DFT results

InSn$_{2}$ intermetallic (No. 139) | RPA@r2SCAN | formation energy from the elements 0.10 eV per atom
SrSnS$_{2}$F (No. 129) | r²SCAN | V$_{zz}$(F) 1.70 ×10²¹ V/m² | η of the EFG at F 0.00
cubic spinel Ge$_{3}$N$_{4}$ | r2SCAN+D3 | bulk modulus 253 GPa; vs measured: bulk modulus = 254 GPa (room-temperature compression curve)
C$_{13}$H$_{15}$BrF$_{4}$N$_{2}$ (No. 9) | r2SCAN + spin-orbit coupling | spin splitting ΔE$_{VB}$ 20 meV | α (VB spin splitting) 0.11 eV Å | SOC-induced conduction-band spin splitting 0.00 meV
strontium phosphide SrP (No. 187) | r²SCAN | lowest optical phonon frequency at Γ (imaginary shown as negative) 114.8 cm⁻¹ | lattice thermal conductivity (κ$_{xx}$ + κ$_{yy}$ + κ$_{zz}$)/3 at 300 K 4.770 W/(m·K) | phonon thermal conductivity κ$_{ph}$ in the plane normal to c at 300 K 5.001 W/(m·K) | c-axis lattice thermal conductivity at 300 K 4.308 W/(m·K) | mean phonon thermal conductivity κ$_{ph}$ at 300 K, excluding phonon-isotope scattering 4.793 W/(m·K)
ordered Cu$_{2}$In$_{0.5}$Al$_{0.5}$ (No. 216) | r²SCAN | elastic stiffness C11 203 GPa | elastic stiffness C12 96.5 GPa | elastic stiffness C44 69.3 GPa
ruthenium chromium antimonide Ru$_{2}$CrSb (No. 225) | r²SCAN | L* value 78 | CIE a* 1 | color parameter b* 1 | chroma in the CIE L*a*b* colour space 1
beryllium vanadium oxide Be$_{2}$V$_{2}$O$_{7}$ (No. 15) | r²SCAN | formation energy from the elements -2.62 eV per atom
YOF (No. 14) | r²SCAN | directionally averaged linear thermal expansion coefficient α$_{L}$ at 100 K 1.8 ×10⁻⁶ K⁻¹ | directionally averaged linear thermal expansion coefficient α$_{L}$ at 200 K 5.3 ×10⁻⁶ K⁻¹ | directionally averaged linear thermal expansion coefficient α$_{L}$ at 300 K 6.9 ×10⁻⁶ K⁻¹ | directionally averaged linear thermal expansion coefficient α$_{L}$ at 400 K 7.6 ×10⁻⁶ K⁻¹ | directionally averaged linear thermal expansion coefficient α$_{L}$ at 500 K 8.0 ×10⁻⁶ K⁻¹ | directionally averaged linear thermal expansion coefficient α$_{L}$ at 700 K 8.3 ×10⁻⁶ K⁻¹
HfTiMnRh intermetallic (No. 99) | r²SCAN | elastic stiffness C11 355 GPa | elastic stiffness C12 104 GPa | elastic stiffness C13 115 GPa | elastic stiffness C33 363 GPa | elastic stiffness C44 72.0 GPa | elastic stiffness C66 71.7 GPa
Pb2PtPuO6 (C2/m) | r²SCAN | magnitude of the spin contribution to the plutonium magnetic moment in the presence of SOC 1.85 μB
Cu$_{3}$O$_{2}$F$_{2}$ (No. 14), for T = 300 K | r²SCAN | median mean free path of heat-carrying phonons 28 nm | median velocity of the phonons responsible for heat conduction 2.4 km s⁻¹ | median τ of heat-carrying phonons 9.2 ps
GdFeO3 (Pnma) | r²SCAN | average spin moment per Gd atom including induced moments 6.99 μB | average spin moment per Fe atom including induced moments 4.71 μB
HfTa$_{2}$Co$_{3}$Zn$_{6}$ intermetallic (No. 35) | HSE | computed electronic band gap 0.00 eV
chalcopyrite AgAlSe2 (I-42d), Br on Se's site, in the growth that favours it most | r2SCAN with HSE06 band edges (remark: further charges may be stable) | formation energy (charge +1, Fermi level at VBM) -0.28 eV | formation energy (charge -1, Fermi level at VBM) 4.60 eV
calcium bismuth selenide CaBi$_{2}$Se$_{4}$ (No. 166), for T = 600 K | r2SCAN+rVV10 | 50% quantile of the κ$_{L}$-weighted phonon frequency distribution 35 cm⁻¹ | 90% quantile of the κ$_{L}$-weighted phonon frequency distribution 93 cm⁻¹
ordered CuGaTe$_{1.5}$S$_{0.5}$ (No. 5) | PET-MAD-S 1.6 (machine-learned potential) | formation energy from the elements -0.43 eV per atom
cubic double perovskite Ba$_{2}$BiSbO$_{6}$, electrons as charge carriers | HSE06 + spin-orbit coupling | maximum power factor per unit relaxation time (PF/τ) at 300 K 10 ×10¹⁰ W/(m K² s) | maximum power factor per unit relaxation time (PF/τ) at 600 K 32 ×10¹⁰ W/(m K² s) | maximum power factor per unit relaxation time (PF/τ) at 900 K 56 ×10¹⁰ W/(m K² s)
Y2C electride (R-3m), -0.8% biaxial strain in the (0001) plane | PET-OMAD-S (machine-learned potential) | lowest optical phonon frequency at Γ (imaginary shown as negative) 131.3 cm⁻¹
Ga5As3S3 (Pmm2) | r2SCAN + spin-orbit coupling | intrinsic Seebeck coefficient along the a axis at 900 K 64 μV/K | Seebeck coefficient along b at zero doping and T = 900 K -848 μV/K | Seebeck tensor component S$_{cc}$ at 900 K without doping -466 μV/K
Sr$_{6}$N$_{2}$Te$_{3}$ (No. 167) | r2SCAN+rVV10 | V$_{zz}$(Sr) 8.19 ×10²¹ V/m² | η of the EFG at Sr 0.33 | size of the Sr NMR quadrupolar coupling C$_{Q}$ 60.4 MHz | highest nuclear quadrupole resonance frequency of strontium 9.98 MHz | V$_{zz}$(Te) -5.23 ×10²¹ V/m² | η of the EFG at Te 0.40
LaCd$_{5}$ intermetallic (No. 191) | GGA-PBEsol | elastic stiffness c33 114.7 GPa | elastic stiffness c44 38.16 GPa | free-carrier plasma energy averaged over all directions 3.976 eV | Drude ħω_p (ab-plane component) 3.680 eV | bare c-axis plasma frequency ω$_{p}$,c 4.510 eV | directionally averaged resistivity–mean free path product 18.72 10⁻¹⁶ Ω m²
Ba$_{2}$SrAu intermetallic (No. 38) | r2SCAN+SOC | average volume per atom 47.9 Å^3/atom
lanthanum yttrium thallium sulfide LaYTl$_{2}$S$_{4}$ (No. 10) | GGA-PBEsol | harmonic mean of the directional hole effective masses 0.352 m_0 | Voigt–Reuss–Hill shear modulus 25.70 GPa | Young's modulus E in the Hill approximation 65.49 GPa | Hill-averaged Poisson ratio 0.274 | longitudinal sound velocity v$_{l}$ (polycrystalline) 3.716 km s⁻¹